Computed values

r²SCAN run on InAlTe3 (Cc) finished: mass density = 4.94 g/cm³, decomposition energy ΔEd (compound minus competing phases) = 10 meV atom⁻¹, atomization energy per atom = 3.06 eV atom⁻¹
PBEsol run on Ti₂AlC MAX phase finished: electrical resistivity at 300 K = 11 uOhm cm [expt.: resistivity 40 μΩ cm (ceramic)]
LDA run on α-AlF₃, at 2.5 GPa finished: V/N = 10 Å³ per atom [expt.: AlF3 (R-3c) at ambient pressure: volume 10.90 Å³/atom (diffraction)]
PBE run on K2Ca(CO3)2 (R-3m) finished: mass density = 2.49 g/cm³, decomposition energy ΔEd (compound minus competing phases) = -15 meV atom⁻¹, atomization energy per atom = 5.48 eV atom⁻¹ [expt.: density 2.61 g/cm³ (bütschliite, X-ray density)]
r²SCAN+rVV10 run on RbCaF₃ (#140) finished: ΔEf = -3.8 eV atom⁻¹
optB86b-vdW run on LiO₂ (#139) finished: magnetic moment per atom = 0.0 μB/atom
r²SCAN+rVV10 run on antifluorite Na2S (Fm-3m) finished: magnetic moment per atom = 0.0 μB/atom
RPBE run on ZrCuGeAs (P4/nmm), (112) surface finished: DFT (RPBE) adsorption energy for H* = -0.45 eV, DFT (RPBE) adsorption energy for N* = 0.03 eV, DFT-RPBE ΔΔE_ads(H − N) = -0.48 eV
r²SCAN run on TlSbSe2 (R3m) finished: decomposition energy ΔEd (compound minus competing phases) = 24 meV atom⁻¹
WC run on vacancy-ordered double perovskite Cs₂TeCl₆ (#225) (remark: doubtful: it includes the strain energy of another functional's geometry) finished: ΔEf = -1.4 eV atom⁻¹
PBEsol run on Mg3Sb2 (P-3m1), -3% biaxial strain in the (0001) plane finished: V/N = 25 Å³ per atom [expt.: unstrained Mg3Sb2 (P-3m1): volume 26.18 Å³/atom (diffraction)]
r²SCAN+rVV10 run on ThZrI₄ (#11) finished: ΔEf = -1.1 eV atom⁻¹
MACE-MPA-0 (machine-learned potential) run on HfSiC₂ (#160), biaxially strained by +1.2% in the (0001) plane finished: elastic strain energy = 2.720 meV atom⁻¹, direction-averaged in-plane stress σip (positive for tension) = 2.611 GPa
PBE run on antifluorite Mg2Ge (Fm-3m), at 1.5 GPa finished: G_VRH = 45.59 GPa, E_VRH = 107.8 GPa, C11 = 117.1 GPa, C12 = 26.22 GPa, C44 = 45.70 GPa, Poisson's ratio (Voigt–Reuss–Hill average) = 0.182 [expt.: Mg2Ge (Fm-3m) at ambient pressure: shear modulus 46.9 GPa (single crystal, isotropic average of measured single-crystal elastic constants), C11 117.9 GPa, C12 23 GPa (single crystal, 298 K, adiabatic), C44 47 GPa (single crystal, 298 K, adiabatic)]
HSE06 run on antifluorite Na₂Se finished: calculated direct band gap = 3.019 eV
PBE run on Si(SeO₃)₂ (#14) finished: calculated E_gap = 4.0 eV